| compound | symmetry | system | method | remark | result | experimental value |
|---|---|---|---|---|---|---|
| hexagonal HfIr3B4 | P6_3/m | - | MS1 | - | N(E) within ~0.4 eV of EF 0.238 states/eV per atom | - |
| monoclinic WMo4Al | C2/m | - | r2SCAN meta-GGA | - | D(EF) 0.50 per eV per atom | - |
| monoclinic Y3ONS2 | C2/m | conduction electrons | r²SCAN + SOC | - | Seebeck coefficient (1e+18 cm⁻³ doping, 300 K) -570 μV/K; Seebeck coefficient (1e+19 cm⁻³ doping, 300 K) -373 μV/K; Seebeck coefficient (1e+20 cm⁻³ doping, 300 K) -186 μV/K; Seebeck coefficient (1e+21 cm⁻³ doping, 300 K) -35 μV/K | - |
| Fm-3m TiN(100) on I-42d AgInTe2(001) | - | - | r²SCAN+rVV10 | - | shortest interfacial contact distance 2.87 angstrom; interfacial dipole shift -2.95 eV | - |
| hexagonal UCoAl | P-62m | - | r2SCAN meta-GGA | - | density ρ 10.7 g/cm3 | - |
| cubic IrAsTe (001) surface | P2_13 | 15.4 Å slab | HISS | - | surface ionization energy 5.51 eV | - |
| MgSn | Pmmn | 119Sn Mössbauer spectrum | r2SCAN meta-GGA | - | mean IS (vs. CaSnO3 or SnO2) 2.40 mm/s | - |
| clinopyroxene LiCrGe2O6 | P2_1/c | - | LAK | - | μ_spin(Cr) 2.41 μ_B | ordered moment 2.33 μB (for Cr) |
| ScNi5Al2 | I4/mmm | - | r2SCAN meta-GGA | - | shortest Ni–Al bond length 2.43 angstrom; first-neighbor distance r(Ni–Ni) 2.63 angstrom; shortest Sc–Ni bond length 2.63 angstrom | - |
| tetragonal Zr4NiCu | I422 | - | HSE06 hybrid DFT | doubtful: it includes the strain energy of another functional's geometry | E_f -0.15 eV/atom | - |
| Zn5TeSe4 | I-4m2 | Se on Zn's site, site 4e at 0 0 0.19, in the growth that favours it most | r²SCAN with HSE06 band edges | - | formation energy for EF in the middle of the band gap 2.25 eV | - |
| γ-FeO(OH) | Cmc2_1 | at T = 600 K | r²SCAN+U+rVV10 | - | frequency ω at which the normalized cumulative κL of 100 nm grains reaches 50% 111 cm-1; frequency ω at which the normalized cumulative κL of 100 nm grains reaches 90% 350 cm-1 | - |
| orthorhombic ZrV4B2 | Cmmm | - | r2SCAN meta-GGA | - | magnitude of CQ(B) 0.492 MHz; position of the highest-frequency peak in the boron NQR spectrum 0.246 MHz | - |
| orthorhombic Rb2LiGaSb2 | Ibam | - | HSE06 hybrid DFT | - | calculated energy band gap 1.09 eV | - |
| hexagonal Y2Ir3Ge | P6_3/mmc | - | r2SCAN meta-GGA | - | shortest Ir–Ge bond length 2.59 angstrom; shortest Y–Ir bond length 2.97 angstrom | - |
| KNa2BaFeTi3Si4O18 | P1 | - | r²SCAN+U | - | hole effective mass along [100] 5.4 m₀ | - |